DFT results

Ti4Rh2N (space group Fd-3m) by DFT-r2SCAN -> unscreened plasma energy of free electrons 1.80 eV, lowest plasmon 12.65 eV, sunlight absorbed by an opaque piece 44 %, daylight through a 10 nm film 22 %, mean interband ε2 from 800 to 2500 nm 42
Cl2 F2 Np1 (space group #2) by r2SCAN+rVV10 -> energy above hull 68 meV/atom, cohesive energy 4.88 eV/atom, density 5.27 g/cm³, formation energy with spin-orbit coupling -3.018 eV/atom
Ba1 K1 Sb1 (space group #194) by r2SCAN+rVV10 -> energy of formation -1.0 eV/atom
ErNiGe2 (space group Cmcm) by DFT-r2SCAN -> states at the Fermi level per eV per atom of its element (Er 5d) 0.43, states at the Fermi level per eV per atom of its element (Ni 3d) 0.43, states at the Fermi level per eV per atom of its element (Ge 4s) 0.056, states at the Fermi level per eV per atom of its element (Ge 4p) 0.21
Hf1 Nb2 O8 Sr1 (space group #164) by DFT-r2SCAN (remark: without LO-TO splitting) -> top optical phonon 956 cm-1
In4SnTe7 (space group Pmn21) by r2SCAN+rVV10 -> bulk over shear modulus 1.99, longitudinal sound speed 2.36 km/s, transverse sound speed 1.29 km/s, mean sound speed 1.44 km/s, Debye temperature 128 K, minimum lattice thermal conductivity 0.24 W/(m K)
Bi4 Li1 Nb3 Rh4 (space group #121) by DFT-r2SCAN -> mean Bader charge (Li) 0.87 e, mean Bader charge (Nb) 1.28 e, mean Bader charge (Rh) -1.08 e, mean Bader charge (Bi) -0.10 e
C13H11F6N4P (space group #11) by DFT-r2SCAN -> r2SCAN gap without the coupling 3.61 eV
gamma-silicon nitride by TM -> median energy of the optical transitions 10.26 eV
orthorhombic chromium vanadate (space group #63) by DFT-r2SCAN -> largest atomic moment 2.34 μB, magnetisation 0.00 T, lead of parallel spins over the best other order -16 meV per magnetic atom; vs lab value: ordered moment = 2.1 μB (powder, for Cr, 4.2 K, low-resolution neutron diffraction)
Cd4 F6 O1 (space group #137) by DFT-r2SCAN -> electron Frohlich coupling 2.42, electron polaron binding 112 meV, electron polaron mass 0.60 m_e, hole Frohlich coupling 10.3, mean longitudinal polar phonon 45 meV
Ca3 O10 Se1 Te2 (space group #4), at 300 K by DFT-r2SCAN -> cubic forces at classical thermal displacements percent of harmonic 16, four phonon percent of heat carrying phonons scattering 34, tunnelling percent of conductivity 51
Hf1 N6 Ti5 (space group #187) by DFT-PBEsol -> density of states within about 0.4 eV of the Fermi level 0.357 states/eV per atom, shear modulus (Hill average) 153.5 GPa, Young's modulus (Hill average) 391.1 GPa, elastic constant C11 558.2 GPa, elastic constant C12 159.9 GPa, elastic constant C13 132.0 GPa
NaMgPO4 (space group Pnma) by r2SCAN shifted to the HSE06 gap -> refractive index at 589 nm (along a) 1.58, refractive index at 589 nm (along b) 1.57, refractive index at 589 nm (along c) 1.59
Pd2AuSn2 (space group P3m1) by DFT-r2SCAN -> nearest neighbours (Pd–Sn) 2.62 Å, nearest neighbours (Pd–Au) 2.75 Å
pyrochlore scandium disilicate (space group #227), O self-interstitial by r2SCAN with HSE06 band edges (remark: further charges may be stable) -> transition level above valence band (0/-1) 3.00 eV, transition level below conduction band (0/-1) 2.67 eV, transition level above valence band (-1/-2) 3.08 eV, transition level below conduction band (-1/-2) 2.59 eV
palladium sulfate (space group #9) by r2SCAN+rVV10 -> energy above hull 29 meV/atom, cohesive energy 4.22 eV/atom, density 4.15 g/cm³
Hf1 Mg1 O6 V2 (space group #1) by r2SCAN+U and HSE06 -> static permittivity 15
Ag2 F12 Hf3 O1 (space group #166) by DFT-r2SCAN -> calculated least direct gap 3.56 eV, calculated band gap with spin-orbit coupling 3.43 eV
As1 O8 V1 Y2 (space group #119) by DFT-r2SCAN (remark: signs depend on the cell's orientation) -> Pockels coefficient (r13) -1.10 pm/V, Pockels coefficient (r51) 0.02 pm/V
Ni3 Pt3 Ti2 (space group #47) by DFT-r2SCAN (remark: metallic, and in good metals electrons carry most of the heat) -> bulk over shear modulus 2.03, longitudinal sound speed 5.40 km/s, transverse sound speed 2.94 km/s, mean sound speed 3.28 km/s, Debye temperature 413 K, minimum lattice thermal conductivity 1.1 W/(m K)
Ag1 Ti1 Zr1 (space group #107) by DFT (LDA) -> volume 18 Å³/atom
Ir1 Ni1 P1 (space group #129) by RPA@r2SCAN (remark: doubtful: it includes the strain energy of another functional's geometry) -> energy of formation -0.3 eV/atom
Mg3 Mo1 N4 (space group #31), C incorporated on the N sublattice, site 4b at 0.23 0.68 0.6 by r2SCAN with HSE06 band edges -> zero phonon line (electron capture at charge 0) 2.53 eV, relaxation energy (electron capture at charge 0) 0.51 eV, mean phonon energy (electron capture at charge 0) 72 meV, lower bound on the Huang Rhys factor (electron capture at charge 0) 7.0, classical barrier to nonradiative capture (electron capture at charge 0) 2.02 eV, emission peak if radiative (electron capture at charge 0) 2.02 eV
TiAgCu4 (space group F-43m) by vdW-DF (remark: without LO-TO splitting) -> top optical phonon 350 cm-1
CoNi2Al2, (10-11) film, about 9 Å thick (on the ordered crystal's own axes), with Si for the outermost Al by DFT-PBEsol -> mean distance to the nearest neighbour 2.289 Å, height between the outermost atoms 7.485 Å, distance from a replaced site to the nearest atom of the rest of the film 2.234 Å
Al2 Ca2 Mg1 O12 Si3 (space group #2) by DFT-r2SCAN -> mean Bader basin volume (Ca) 11.4 Å³, mean Bader basin volume (Mg) 4.5 Å³, mean Bader basin volume (Al) 3.4 Å³, mean Bader basin volume (Si) 2.8 Å³, mean Bader basin volume (O) 14.4 Å³
Al2 Ga1 Pd1 Sc4 (space group #166) by DFT-r2SCAN -> plasma frequency 3.33 eV, rms Fermi velocity 3.89 ×10⁵ m/s, resistivity times mean free path 17.9 ×10⁻¹⁶ Ω m², lowest plasma frequency 3.03 eV, highest plasma frequency 3.47 eV, resistivity times mean free path along best axis 16.5 ×10⁻¹⁶ Ω m²
Co1 Si2 Zr3 (space group #62) by DFT-r2SCAN -> largest spin moment within a sphere 0.63 μB, mean spin splitting in the top 1 eV of filled states 0.023 eV, mean spin splitting in the bottom 1 eV of empty states 0.026 eV, best other order less best altermagnet 2.3 meV per magnetic atom
Bi3Mn2O7 (space group Cm) by DFT-HSE06 -> calculated least direct gap 1.73 eV, calculated band gap with spin-orbit coupling 1.49 eV
Cr5 Ir1 (space group #123) by DFT-r2SCAN -> calculated band gap with spin-orbit coupling 0.00 eV
Ir5 Mg1 W4 (space group #123) by DFT-r2SCAN -> shear modulus 169 GPa, Young's modulus 423 GPa, Poisson ratio 0.25, density 19.2 g/cm³, hydrostatic bulk modulus 284 GPa, universal anisotropy index 0.62